Crystal & Symmetry & Case & observed & Functional & Remark & Result \\
\hline
(Gd$_{0.25}$Ho$_{0.75}$)$_{2}$Ti$_{2}$O$_{7}$ & #227 & random alloy & - & r²SCAN & - & mean sizes of spin moments in atomic spheres without the 4f moments of Ho (Gd) 6.83 μB \\
monoclinic BaCs$_{3}$O$_{8}$P$_{2}$ & #12 & - & - & HSE & - & theoretical band gap 0.42 eV \\
2-MnP$_{4}$ & #2 & - & - & PBE0 & - & spin moment of Mn 0.00 μB \\
a-Al–Sr–Si–O (16.4 at.% Al, 12 at.% Sr, 11.6 at.% Si and 59.9 at.% O) & - & - & - & a learned potential & - & density 3.221 g/cm³; number density 69.720 atoms/nm³; mean coordination of the cations 4.934 \\
tetragonal tantalum nickel silicide (Ta$_{4}$NiSi) & #124 & - & - & r²SCAN & - & colour CIELAB (L*) 79; colour CIELAB (a*) 0.00; colour CIELAB (b*) -1; colour CIELAB (C*) 1 \\
orthorhombic Sr$_{2}$Al$_{3}$ intermetallic & #43 & - & - & r²SCAN & - & width of hyperbolic range 0.00 eV; mean interband ε2 from 800 to 2500 nm 37 \\
cubic Y$_{4}$RhAl intermetallic & #216 & (100) facet, top layer 2 Rh, then 2 Y & - & r²SCAN & - & work function 3.37 eV \\
orthorhombic magnesium cadmium tin oxide (MgCdSnO$_{4}$) & #74 & - & - & r²SCAN & - & distance to the next valence band 0.05 eV \\
monoclinic barium lanthanum tantalum oxide (Ba$_{2}$LaTaO$_{6}$) & #12 & Sr on the Ba site, 1 of 8 replaced & - & HISS & - & theoretical widest gap near the Fermi level 5.872 eV; theoretical gap between filled and empty levels 5.872 eV \\
cubic RbF(100)/cubic ZnTe(110) interface, lattice match 2 & - & - & - & r2SCAN+rVV10 & - & work of separation 0.203 J/m²; shortest distance across 1.92 Å; interface dipole -1.19 eV \\
BiCu2Se3 & C2/m & - & - & r2SCAN+rVV10 & - & field gradient Vzz (Bi) 7.13 ×10²¹ V/m²; field gradient's asymmetry (Bi) 0.69; quadrupole coupling size (Bi) 72.8 MHz; highest NQR line (Bi) 11.7 MHz \\
triclinic CoMgO$_{5}$P & #2 & - & - & HSE & - & theoretical band gap 2.98 eV \\
Ag(001)/CaO(001) (rock salt structure) & - & - & - & r2SCAN+rVV10 & this method failed a lab check: a work of adhesion's change between two substrates & work of separation 0.690 J/m²; work of adhesion (at most twice the metal's surface energy) 0.692 J/m²; contact angle 118 degrees \\
BiSiTe3 & R-3 & I on Te's site, in the growth that favours it most & - & r2SCAN+rVV10 with HSE06 band edges & - & formation energy with Fermi level at valence band top (charge +1) 0.54 eV; formation energy with Fermi level at valence band top (charge 0) 1.64 eV; formation energy with Fermi level at valence band top (charge -1) 2.81 eV \\
triclinic silver chromium oxide (Ag$_{2}$Cr$_{2}$O$_{7}$) & #2 & - & - & r2SCAN+SOC & The undoped crystal's own electrons and holes change the coefficient by 10 μV/K or more up to 10¹⁸ per cm³ at 900 K, and the second set's often at heavier doping and lower temperature too. Those values hang on the gap, and on giving electrons and holes the same relaxation time. r2SCAN usually makes a gap too narrow. HSE06 gives these bands a gap of 2.42 eV & undoped Seebeck coefficient (best conducting, 900 K) 233 μV/K; undoped Seebeck coefficient (second, 900 K) 80 μV/K; undoped Seebeck coefficient (third, 900 K) -381 μV/K \\
monoclinic Ca$_{2}$O$_{4}$Si & #11 & - & Ca2O4Si (P21/c): volume = 12.32 Å³/atom (diffraction) & rigid-ion Morse (force field) & doubtful & volume 13.2 Å³/atom \\
cubic CuAlSn intermetallic & #216 & - & - & r²SCAN & - & density of states within about 0.2 eV of the Fermi level 0.277 states/eV per atom; mean Fermi velocity 10.71 10⁵ m/s; Drude plasma energy (mean over directions) 6.805 eV; resistivity times mean free path, ρλ (mean over directions) 12.07 10⁻¹⁶ Ω m² \\
monoclinic O$_{4}$PdSe & #15 & holes & - & r2SCAN+SOC & The undoped crystal's own electrons and holes change the coefficient by 10 μV/K or more up to 10¹⁸ per cm³ at 900 K, and the second set's often at heavier doping and lower temperature too. Those values hang on the gap, and on giving electrons and holes the same relaxation time. r2SCAN usually makes a gap too narrow. HSE06 gives these bands a gap of 3.26 eV; The holes are so heavy that they may hop rather than move in bands, which the calculation assumes & Seebeck coefficient at 600 K (doping 1e+18 per cm³) 814 μV/K; Seebeck coefficient at 600 K (doping 1e+19 per cm³) 616 μV/K; Seebeck coefficient at 600 K (doping 1e+20 per cm³) 417 μV/K; Seebeck coefficient at 600 K (doping 1e+21 per cm³) 218 μV/K \\
monoclinic ordered Mg$_{0.25}$Cd$_{0.75}$Te$_{0.25}$S$_{0.5}$Se$_{0.25}$ & #6 & - & - & r2SCAN+D3(BJ)-ATM & doubtful: it includes the strain energy of another functional's geometry & energy of formation -0.90 eV/atom \\
tetragonal sodium lithium sulfide (NaLiS) & #129 & holes & - & r2SCAN+SOC & - & Seebeck coefficient at 900 K (doping 1e+18 per cm³) 808 μV/K; Seebeck coefficient at 900 K (doping 1e+19 per cm³) 610 μV/K; Seebeck coefficient at 900 K (doping 1e+20 per cm³) 412 μV/K; Seebeck coefficient at 900 K (doping 1e+21 per cm³) 218 μV/K \\
rhombohedral thallium erbium telluride (TlErTe$_{2}$) & #166 & (0001) facet & - & r2SCAN+rVV10 & 4f levels left out & surface ionization energy 3.81 eV \\
Y2PtSe & Cmcm & - & - & r²SCAN & - & energy of formation -1.69 eV/atom \\
monoclinic barium tin phosphide (Ba$_{3}$SnP$_{3}$) & #14 & interstitial H, in the growth regime where the defect forms most readily & - & r2SCAN+rVV10 with HSE06 band edges & - & formation energy with Fermi level at valence band top (charge +1) 0.44 eV; formation energy with Fermi level at valence band top (charge 0) 1.58 eV; formation energy with Fermi level at valence band top (charge -1) 1.65 eV \\
RbBiCr2O8 & Pnna & - & - & r²SCAN & - & field gradient Vzz (Rb) -3.35 ×10²¹ V/m²; field gradient's asymmetry (Rb) 0.40; quadrupole coupling size (Rb) 10.8 MHz; highest NQR line (Rb) 5.56 MHz; field gradient Vzz (Bi) -19.1 ×10²¹ V/m²; field gradient's asymmetry (Bi) 0.34 \\